Platinum
Ionization energy: 8.96 eV

Lanthanum
Ionization energy: 5.58 eV

Radon
Ionization energy: 10.75 eV

Thallium
Ionization energy: 6.11 eV